r2SCAN+rVV10 gives monoclinic TlNpSe2Cl in P21/m a magnitude of the Np spin magnetic moment with spin-orbit coupling of 2.76 Bohr magnetons.
PBEsol+D3 gives orthorhombic ordered Ba0.5Sr0.5O2 in Cmmm (remark: without LO-TO splitting) a highest-frequency Γ mode without LO–TO splitting of 924 cm⁻¹.
DFT-r2SCAN gives La12Ir6In in Im-3 a number of interstitial electrons per formula unit of 0.66.
DFT-r2SCAN predicts that amorphous Co59Fe31B10 (remark: a learned potential made the glass) has a harmonic c_V at 100 K of 0.231 J g⁻¹ K⁻¹, a harmonic c_V at 150 K of 0.320 J g⁻¹ K⁻¹, a harmonic c_V at 200 K of 0.370 J g⁻¹ K⁻¹, a harmonic c_V at 250 K of 0.399 J g⁻¹ K⁻¹, a harmonic c_V at room temperature of 0.418 J g⁻¹ K⁻¹ and a harmonic c_V at 400 K of 0.439 J g⁻¹ K⁻¹.
DFT-r2SCAN predicts that cubic ScRhAgIn in F-43m has a plasma energy of 5.41 eV, an rms Fermi velocity ⟨v_F²⟩^(1/2) of 6.01 ×10⁵ m/s and a resistivity–mean free path product (ρλ) of 10.3 ×10⁻¹⁶ Ω m².
DFT-r2SCAN gives cubic Mn3Ni in Fm-3m a density of states at the Fermi level of 0.69 per eV per atom.
DFT-r2SCAN predicts that monoclinic Pr2ScRhO6 in P21/c (remark: 4f levels left out) has an energy above hull (E_hull) of 0.0 meV/atom and a ρ of 6.89 g/cm3.
r2SCAN+DMFT at 600 K with a fixed double counting predicts that Ba2CoH6 in Fm-3m (double counting: fixed, kelvin: 600) has a proportion of states on the magnetic ions at the poorer edge of the DMFT band gap, defined as 0 if the gap is absent or set by a broad band of 0.00 %.
r2SCAN+U gives cubic SrAg3Ni4O12 in Im-3 a reflectance dip wavelength of 690 nm and a R_min at the reflectivity dip of 24 %.
HSE06+D3(BJ) gives trigonal Li3PO4 in P-3m1 a computed minimum direct band gap of 7.569 eV. Experiment gives Li3PO4 (Pnma) an optical gap of 8.37 eV (single crystal, 78 K, optical absorption edge at K = 100 cm-1).
DFT-PBEsol gives MgTaIrZn in F-43m a lowest optical phonon frequency at Γ (imaginary shown as negative) of 112.8 cm⁻¹.
r2SCAN+rVV10 gives tetragonal Sc5Al3 (100) in I4/mmm (4.3 Å film) an average DOS within approximately ±0.2 eV of the Fermi level of 1.314 states/eV per atom.